First-principles data

1. hexagonal mercury sulfide (HgS) (space group P63mc): PET-OMAD-S (machine-learned potential) Voigt–Reuss–Hill shear modulus 13.38 GPa, E_VRH 37.31 GPa, elastic stiffness coefficient c11 77.68 GPa, elastic stiffness coefficient c12 53.83 GPa, elastic stiffness coefficient c13 43.88 GPa, elastic stiffness coefficient c33 90.04 GPa
2. α-tin telluride: DFT-PBEsol Voigt–Reuss–Hill shear modulus 30.73 GPa, E_VRH 75.66 GPa, elastic stiffness coefficient c11 86.69 GPa, elastic stiffness coefficient c12 18.80 GPa, elastic stiffness coefficient c13 35.51 GPa, elastic stiffness coefficient c33 69.08 GPa; vs lab value: SnTe (Fm-3m): shear modulus = 20.8 GPa (isotropic average of measured elastic constants), Young's modulus = 51.2 GPa (ultrasonic pulse echo)
3. hexagonal LaOs3Si2 (space group P6/mmm): PET-OMat-S (machine-learned potential) Voigt–Reuss–Hill shear modulus 74.28 GPa, E_VRH 198.6 GPa, elastic stiffness coefficient c11 277.1 GPa, elastic stiffness coefficient c12 167.2 GPa, elastic stiffness coefficient c13 156.6 GPa, elastic stiffness coefficient c33 309.8 GPa
4. Rb (space group Im-3m), at 2 GPa: PET-OMAD-S (machine-learned potential) Voigt–Reuss–Hill shear modulus 1.71 GPa, E_VRH 4.80 GPa, elastic stiffness coefficient c11 9.52 GPa, elastic stiffness coefficient c12 7.88 GPa, elastic stiffness coefficient c44 2.77 GPa, polycrystalline Poisson's ratio ν (Hill average) 0.405; vs lab value: Rb (bcc, Im-3m) at ambient pressure: shear modulus = 0.91 GPa (298 K, annealed), Young's modulus = 2.35 GPa, Poisson's ratio = 0.3 (298 K); Rb (cubic, Im-3m) at ambient pressure: C11 = 2.96 GPa (single crystal, 170 K), C12 = 2.5 GPa (single crystal, 170 K), C44 = 1.71 GPa (single crystal, 170 K)